First-principles data

Q: What does r²SCAN give for Nb4C3As [P63/mmc]?
A: The plasma frequency is 3.55 eV, the rms Fermi velocity ⟨v_F²⟩^(1/2) is 5.11 ×10⁵ m/s, the product of electrical resistivity ρ and carrier mean free path λ is 20.9 ×10⁻¹⁶ Ω m², the minimum plasma frequency is 3.32 eV, the maximum plasma frequency is 3.66 eV and the resistivity × MFP along the best axis is 19.7 ×10⁻¹⁶ Ω m².

Task: estimate the r2SCAN+U result for NiBi$_2$O$_6$ [Pnnm] (for T = 300 K).
Answer: median v$_g$ (heat carriers, highest-κ direction) 2.2 km/s and median heat-carrier lifetime in the most thermally conductive direction 29 ps

Task: estimate the r²SCAN result for Ga$_5$AgRh$_4$ [P4/mmm].
Answer: real part of the dielectric function at 633 nm -5.1 and dielectric loss factor ε″ at 633 nm wavelength 17

Task: estimate the r²SCAN result for Zn$_8$AgY$_3$ [R3m].
Answer: volume-normalised absorption cross-section of a small spherical particle in water over 400–700 nm 17 μm²/μm³ and volume-normalised absorption cross-section of a small spherical particle in water over 700–1350 nm 4.3 μm²/μm³

Task: estimate the r²SCAN result for Pd7GaAs2Te2 [I4/mmm].
Answer: E$_{form}$ -0.41 eV atom⁻¹

Task: estimate the r2SCAN+rVV10 result for (H3O)Ag(HSO4)2 [P21/c].
Answer: m$_e$* 0.56 m_e

Task: estimate the Stillinger-Weber (force field) result for Hg$_3$CdS$_3$Se [R3m].
Answer: elastic stiffness constant C$_{44}$ 23.21 GPa, polycrystalline Poisson's ratio ν (Hill average) 0.316, polycrystalline longitudinal elastic wave velocity v$_l$ 3.678 km/s, aggregate shear-wave velocity V$_S$ 1.909 km/s and elastic-constant Debye temperature T$_D$ 215.3 K

Task: estimate the r²SCAN result for Co$_2$ZrHfSb$_2$ [Pm].
Answer: electron effective mass along b 1.4 m_e, effective mass m$_n$* for electrons 2° away from the a axis 1.4 m_e and electron effective mass m$_e$* at 2° from the (001) normal 1.5 m_e

Task: estimate the r2SCAN+rVV10 result for C$_8$H$_{20}$AgBiI$_5$N [P-1].
Answer: occupation n_4d per Ag atom 9.9, silver 4d band centre (filled states only, valence band top at zero) -2.54 eV, occupation n_6s per Bi atom 2.0, bismuth 6s band centre (filled states only, valence band top at zero) -10.10 eV, occupation n_6p per Bi atom 2.3 and bismuth 6p band centre (filled states only, valence band top at zero) -3.29 eV

Q: What does vdW-DF2 give for rock-salt PbSe?
A: The bulk modulus is 40 GPa.
Experimentally, it has a bulk modulus of 50 GPa.

Task: estimate the evGW0@r2SCAN result for ScNbO4 [C2/m].
Answer: computed direct gap E$_g$,dir 5.949 eV
As measured, ScNbO4 (monoclinic wolframite-type, P2/c) has a band gap of 4.8 eV (powder, UV-vis diffuse reflectance).

Q: What does HSE06, as a correction to r2SCAN+rVV10 give for the (100) face of HfSiO$_4$ [I4$_1$/amd] (against: Si)?
A: The surface ionization energy (HSE06) is 9.12 eV and the E$_{vac}$ − E$_C$ (HSE06) is 1.84 eV.

Task: estimate the r²SCAN result for RuP [P2$_1$/c].
Answer: density ρ 8.15 g/cm³, formation energy with respect to competing phases -22 meV atom⁻¹, E$_{coh}$ 5.47 eV atom⁻¹ and DOS at the Fermi level 0.26 per eV per atom
In experiments on RuP (Pnma), the density is 8.194 g/cm³ (x-ray).

Q: What does r²SCAN give for YPdGe [Imm2]?
A: The Y-4d N(E$_F$) per eV per Y atom is 0.42, the Pd-4d N(E$_F$) per eV per Pd atom is 0.21, the Ge-4s N(E$_F$) per eV per Ge atom is 0.016 and the Ge-4p N(E$_F$) per eV per Ge atom is 0.38.

Q: What does r2SCAN+rVV10 give for IrRbH$_2$Cl$_8$ [P-1]?
A: The energy separation to the next valence band of the same spin is 0.16 eV.

Q: What does mBEEF give for a Zn$_{Al}$ center (next to 12 Al) in Al$_4$Cu$_2$Ag [R-3m] (sublattice concentration 1/16)?
A: The D(E) averaged from about 0.4 eV below to about 0.4 eV above E$_F$ is 0.263 states/eV per atom.

Task: estimate the r2SCAN+U result for V$_6$Sr$_8$O$_{19}$ [C2].
Answer: bulk modulus 141 GPa

Task: estimate the MS-PBEl result for Hg$_5$Cu$_4$Mn [P4/mmm] (remark: doubtful).
Answer: spin polarisation in the vicinity of the Fermi level -10.77 %

Task: estimate the r²SCAN result for GaMn$_3$Ti$_2$ [P6$_3$/mmc] (remark: With all its spins parallel, the crystal lies 194 meV per spin above this order in r2SCAN, which is far more than in the model. So its spins don't follow the model, and none of these values can be relied on).
Answer: avg. spin mag. moment per Mn integration sphere 2.92 Bohr magnetons

Task: estimate the dielectric-dependent PBE0 result for amorphous Ti0.8La0.2O1.9 on monolayer MoS2 (remark: a learned potential made the glass; this method failed its lab check).
Answer: computed insulator bandgap E$_g$ 4.831 eV

Task: estimate the r²SCAN result for SrCa2Y [P4/mmm].
Answer: density ρ 2.47 g/cm³

Q: What does r2SCAN+rVV10 give for F-43m ZnSe(111)A/R-3m Bi$_2$Se$_3$(0001)?
A: The work of separation is 0.382 J m⁻², the shortest interatomic distance across the interface is 2.79 angstrom and the interfacial dipole is 0.370 eV.

Q: What does r2SCAN+rVV10 give for Tb$_2$SrS$_4$ [Pnma] (remark: 4f levels left out)?
A: The computed Kane parameter E$_p$ for the transition across the lowest direct bandgap is 0.00 eV.

Task: estimate the vdW-DF-cx+SOC result for WTaS$_2$Te$_2$ [P3m1].
Answer: computed bandgap 0.00 eV